* AgCNTe (space group Cm): DFT-HSE06 a 8.292 Å, unit-cell edge length b 4.787 Å, lattice parameter c 6.676 Å, volumetric mass density 3.599 g/cc, average nearest-neighbor distance 1.661 Å, mean nearest-neighbour distance of Te 2.038 Å
* I-4 ZnGa2S4(100) on P42/nmc HfO2(001): r²SCAN+rVV10 work of separation W_sep 0.43 J/m2, shortest nearest-neighbour distance across the interface 2.81 Å, interfacial dipole energy -1.42 eV
* CoFe₃ (space group P1̄): DFT-r2SCAN magnetisation μ_0M 2.49 T, P(E_F) -20 %; vs observed: CoFe3 (phase not stated): saturation magnetisation = 2.504 T (298 K)
* wurtzite BeTe (space group P6₃mc), Cu dopant on a Be site, growth conditions most conducive to defect formation: r²SCAN with HSE06 band edges (remark: further charges may be stable) formation energy with the Fermi level at midgap -0.37 eV
* Ba₃MgO (space group Pm3̄m), neutral Mg monovacancy, calculated in a cell of 40 atoms: v2-sregTM density of states within about 0.4 eV of the Fermi energy 0.935 states/eV per atom
* KLiSe (space group P4/nmm): DFT-r2SCAN splitting of the top two valence bands 0.00 eV
* Al₂CuZr₂ (space group C2/m): DFT-r2SCAN CIE 1976 lightness 74, CIELAB a* 2, b* (CIELAB color) 4, chroma (C*_ab) 4
* CaO₄Ti₂ (space group Cmcm): DFT-PBEsol a 3.025 Å, unit-cell edge length b 9.698 Å, lattice parameter c 10.02 Å; vs observed: a = 3.136, b = 9.727, c = 9.976 Å (diffraction, on the paper's own axes)
* C₁₄H₁₄CdN₆O₃S₂ (space group C2/c): r²SCAN+rVV10 band-gap shift per unit pressure -87.3 meV/GPa, calculated band-gap deformation potential dE_g/d ln V 1.35 eV, calculated hydrostatic deformation potential of the lowest direct gap (dE/d ln V) 1.35 eV, bulk modulus 15.4 GPa
* Cu₃MnO₁₆P₄ (space group Pm): r²SCAN+U energy separation between the spin-up and spin-down valence band maxima 0.07 eV, energy separation between the spin-up and spin-down conduction band minima 0.04 eV
* zinc-blende MgS: the study of doping limits (r²SCAN, against HSE06's band edges) n-type Fermi-level limit below E_C -0.62 eV, Fermi-level limit for hole doping, measured upward from the top of the valence band 0.56 eV
* BaBiSnZn₂ (space group P4/nmm): r²SCAN+rVV10 N_5d(E_F) of Ba in states/(eV·Ba atom) 0.15, N_3d(E_F) of Zn in states/(eV·Zn atom) 0.006, N_5s(E_F) of Sn in states/(eV·Sn atom) 0.008, N_5p(E_F) of Sn in states/(eV·Sn atom) 0.36, N_6s(E_F) of Bi in states/(eV·Bi atom) 0.029, N_6p(E_F) of Bi in states/(eV·Bi atom) 0.41
* monoclinic BaBiO3 (space group C2/m), +3% uniaxial strain along [001]: DFT-PBEsol ΔE vs. the undeformed cell 6.799 meV atom⁻¹, uniaxial normal stress (compression negative) 4.571 GPa
* Si₈TiVW₂ (space group P4/mmm): PET-OMat-S (machine-learned potential) K_0 178 GPa
* CuMg₂Sr (space group Cmcm): BEEF-vdW density of states within about 0.4 eV of the Fermi energy 0.552 states/eV per atom
* C₁₁H₁₇FN₈O₃ (space group P1̄): r²SCAN+rVV10 V/N 8.6 A^3/atom